First-principles data

CoAuSb2 in P-3m1 was studied in r2SCAN, where its stiffness matrix element C11 equals 151 GPa, its stiffness matrix element C12 equals 79.3 GPa, its stiffness matrix element C13 equals 58.7 GPa, its stiffness matrix element C33 equals 178 GPa, its stiffness matrix element C44 equals 19.8 GPa and its stiffness matrix element C14 equals 10.1 GPa.
Within perturbation theory (r2SCAN), Cd2ZnSe2S in Cmc21 is found to have a clamped-ion permittivity ε∞ used for AMSET transport calculations of 6.1.
Within r2SCAN with HSE06 band edges, the point defect Ce_Cd in Cd₂Si₂AsP₃ in #5 (in the growth that favours it most) is found to have a formation energy ΔEf with the Fermi level at the center of the bandgap of 1.91 eV.
Within r2SCAN, Sc₂ZrAlO in #123 is found to have a Vzz(Sc) of 3.82 ×10²¹ V/m², an EFG asymmetry (Sc) of 0.71, a magnitude of CQ(Sc) of 20.3 MHz, a position of the highest-frequency peak in the scandium NQR spectrum of 4.12 MHz, a Vzz(Zr) of -0.84 ×10²¹ V/m² and an EFG asymmetry (Zr) of 0.00.
Within r2SCAN, V₃Ir₂Pt₃ in #71 is found to have a calculated bandgap of 0.00 eV.
SrAuO₂ in #12 was studied in r2SCAN, where its calculated min. direct gap (incl. SOC) equals 2.08 eV.
BaBOF3 in P21/c was studied in r2SCAN, where its distance to the convex hull equals 0.0 meV atom⁻¹, its cohesion energy equals 5.85 eV per atom and its mass per unit volume equals 4.72 g/cc.
MgSc₂S₄ in #36 was studied in r2SCAN, where its average volume per atom equals 19.2 Å3/atom. Measurements on MgSc2S4 (Fd-3m) find a volume of 21.43 Å³/atom (diffraction).
Within r2SCAN+U+rVV10, Mg3CoCl8 in R-3m is found to have a vibrational contribution to the free energy at 50 K of 37 meV atom⁻¹, a vibrational contribution to the free energy at 100 K of 34 meV atom⁻¹, a vibrational contribution to the free energy at 200 K of 18 meV atom⁻¹, a vibrational contribution to the free energy at 298 K of -7 meV atom⁻¹, a vibrational contribution to the free energy at 600 K of -128 meV atom⁻¹ and a vibrational contribution to the free energy at 1000 K of -348 meV atom⁻¹.
Within r2SCAN, the (100) surface of BaMgAg in P4/nmm (4.7 Å film) (remark: doubtful: the cell may not be fully relaxed) is found to have a N(E) within ~0.2 eV of EF of 0.775 states/eV per atom.
Within r2SCAN, Sm₃CuSnS₇ in #173 is found to have a largest squared electromechanical coupling factor for thickness-shear vibration of 14.7 %, a largest effective transverse piezoelectric coefficient of a clamped film of 1.08 C/m2 and a largest piezoelectric energy harvesting (PEH) figure of merit of 7.6 GPa.
Within r2SCAN, LaIrPtP₂ in #129 is found to have a stiffness matrix element C11 of 252 GPa, a stiffness matrix element C12 of 114 GPa, a stiffness matrix element C13 of 128 GPa, a stiffness matrix element C33 of 272 GPa, a stiffness matrix element C44 of 79.7 GPa and a stiffness matrix element C66 of 48.0 GPa.
Within PBEsol, CaScCu₂Pb₂ in #164 (+0.5% biaxial strain in the (0001) plane) (remark: doubtful) is found to have a strain energy per atom of 0.144 meV atom⁻¹.
Within r2SCAN+SOC, ScCuGe in #189 (remark: The undoped crystal's own electrons and holes change the coefficient by 10 μV/K or more up to 10²¹ per cm³ at 300 K, up to 10²¹ at 600 K and up to 10²¹ at 900 K, and the second set's often at heavier doping and lower temperature too. Those values, of which some even have their sign reversed, hang on the overlap, and on giving electrons and holes the same relaxation time. r2SCAN can close a real gap. HSE06 gives these bands no gap) is found to have a thermoelectric power of the undoped crystal parallel to the a axis at room temperature of -9 μV/K, a thermoelectric power of the undoped crystal parallel to the a axis at 600 K of -5 μV/K, a thermoelectric power of the undoped crystal parallel to the a axis at 900 K of 6 μV/K, a Seebeck coefficient Sc of the undoped material at room temperature of -17 μV/K, a Seebeck coefficient Sc of the undoped material at 600 K of -23 μV/K and a Seebeck coefficient Sc of the undoped material at 900 K of -18 μV/K.
Within r2SCAN+rVV10, Rb₂MnVS₄ in #70 is found to have a maximum spin moment within an atomic sphere of 3.79 μ_B.
Mg₃HgTeSe₃ in #46 was studied in PET-OMat-S (machine-learned potential), where its shear modulus (VRH average) equals 14.25 GPa, its Young's modulus (Voigt–Reuss–Hill average) equals 38.29 GPa, its ω_max(Γ) of the simulation cell equals 298.1 1/cm, its E − E(R3m ordering) equals 3.243 meV atom⁻¹, its ν_VRH equals 0.343 and its polycrystalline longitudinal elastic wave velocity vl equals 3.649 km s⁻¹.
In₄SnSe₇ in #7 was studied in r2SCAN+rVV10, where its stiffness matrix element C11 equals 56.2 GPa, its stiffness matrix element C12 equals 16.5 GPa, its stiffness matrix element C13 equals 11.8 GPa, its stiffness matrix element C22 equals 41.6 GPa, its stiffness matrix element C23 equals 11.9 GPa and its stiffness matrix element C33 equals 43.8 GPa.
YAsS in Pnma was studied in r2SCAN, where its mean phonon frequency equals 181 1/cm, its Debye temperature from the first moment of the phonon density of states equals 347 K, its largest frequency gap in the phonon band structure equals 0 1/cm, its E_ZPE equals 33.7 meV atom⁻¹ and its gravimetric heat capacity at constant volume (298 K) equals 0.356 J g⁻¹ K⁻¹.
MnIr7 in Fm-3m was studied in SevenNet-0 (machine-learned potential) (remark: not the ground state), where its bulk modulus K equals 328 GPa.
Within r2SCAN, the (110) face of LiZnPO₄·H₂O in #33 (outermost layer H, subsurface O, half a plane of Li₂H₄, O, O, H and ZnPO₂) is found to have an energy of occupied surface states above the valence band maximum of 0.52 eV and a scalar surface stress ½ Tr f (positive if tensile) of -0.2 N/m.
Within r2SCAN, W₃Pb/a-HfSiO₄ (remark: a learned potential made the glass) is found to have a separated-electrode WF of 4.274 eV and a work of separation W_sep without relaxation of 0.233 J/m^2.
Within PET-OMat-S (machine-learned potential), Sr2CaPbS4 in P2/m is found to have a formation enthalpy of -1.74 eV per atom.
Zn₃TeS₂ in #9 was studied in r2SCAN (remark: signs depend on the cell's orientation), where its d33 (SHG) equals -22.2 pm/V, its d12 (SHG) equals -15.6 pm/V, its d11 (SHG) equals 14.6 pm/V, its d32 (SHG) equals 11.3 pm/V, its d31 (SHG) equals 10.7 pm/V and its d13 (SHG) equals -0.14 pm/V.
Pd₄Ag₃Al in #139 was studied in r2SCAN, where its bulk modulus K equals 145 GPa.